Calculated properties

We ran PBEsol on GaAl4As3N2 in R3m and found that its lowest ω_opt(Γ) (< 0 if imaginary) is 48.36 cm⁻¹. We ran PET-MAD-S 1.6 (machine-learned potential) on WMo2 in P-1 (+3% biaxial strain in the (010) plane, other dimensions held) and found that its lowest ω_opt(Γ) (< 0 if imaginary) is 95.75 cm⁻¹. We ran vdW-DF2 on trigonal ordered Ga0.5Al1.5NP in P3m1 and found that its lowest ω_opt(Γ) (< 0 if imaginary) is 90.88 cm⁻¹. When 27R-SiC in R3m (-3% uniaxial strain along [1-100]) is calculated with HSE06, the lowest ω_opt(Γ) (< 0 if imaginary) is 100.8 cm⁻¹. When orthorhombic V-Mn-Al compound V2Mn3Al in Cmmm (+1.6% uniaxial strain along [100], other dimensions held) is calculated with PET-OMat-S (machine-learned potential), the lowest ω_opt(Γ) (< 0 if imaginary) is 170.7 cm⁻¹. We ran PBEsol on LaMn2AlGaB in P4mm and found that its lowest ω_opt(Γ) (< 0 if imaginary) is 130.1 cm⁻¹. When wolframite-type NiMoO4 in P2/c (-2% biaxial strain in the (001) plane) is calculated with HSE06 (remark: not the ground state), the lowest ω_opt(Γ) (< 0 if imaginary) is 102.0 cm⁻¹. When tetragonal Nb-Mn compound Nb2Mn in I4/mmm is calculated with PBEsol, the lowest ω_opt(Γ) (< 0 if imaginary) is 174.1 cm⁻¹. When monoclinic benzene (C6H6) in P21/c (at 0.5 GPa) is calculated with r2SCAN+D3(BJ), the lowest ω_opt(Γ) (< 0 if imaginary) is 45.44 cm⁻¹. We ran PET-OMAD-S (machine-learned potential) on rhombohedral ordered In0.4Al0.6Sb in R3m and found that its lowest ω_opt(Γ) (< 0 if imaginary) is 28.90 cm⁻¹. We ran SevenNet-l3i5 (machine-learned potential) on rhombohedral antimony in R-3m (+1% biaxial strain in the (11-20) plane, other dimensions held) and found that its lowest ω_opt(Γ) (< 0 if imaginary) is 93.92 cm⁻¹. We ran PBEsol on monoclinic aluminium vanadate (AlVO4) in C2/m and found that its lowest ω_opt(Γ) (< 0 if imaginary) is 128.9 cm⁻¹, its mean high-frequency relative permittivity is 5.148, its κl,avg (300 K) is 13.19 W m-1 K-1, its mean phonon thermal conductivity κph at room temperature, excluding phonon-isotope scattering is 13.20 W m-1 K-1 and its long-wavelength index of refraction (isotropic average) is 2.269. We ran SevenNet-0 (machine-learned potential) on cubic niobium nickel silicide NbNi2Si in Fm-3m and found that its lowest ω_opt(Γ) (< 0 if imaginary) is 62.12 cm⁻¹. When monoclinic aluminum tantalate (AlTaO4) in P2/c is calculated with PBEsol, the lowest ω_opt(Γ) (< 0 if imaginary) is 119.8 cm⁻¹, the κl,avg (300 K) is 10.88 W m-1 K-1 and the mean phonon thermal conductivity κph at room temperature, excluding phonon-isotope scattering is 10.89 W m-1 K-1. In the lab, AlTaO4 (C2/m) shows a thermal conductivity of 3.9 W/(m K) (polycrystal, 94.5% dense, 298 K, laser flash with DSC heat capacity). We ran MACE-MPA-0 (machine-learned potential) on triclinic ordered Si0.625Ge0.375 in P1 and found that its lowest ω_opt(Γ) (< 0 if imaginary) is 95.67 cm⁻¹. When LiNaMoO4 in I-4 is calculated with PBEsol, the lowest ω_opt(Γ) (< 0 if imaginary) is 127.1 cm⁻¹, the mean high-frequency relative permittivity is 2.584, the long-wavelength index of refraction (isotropic average) is 1.608 and the signed birefringence (nε − nω) is 0.041.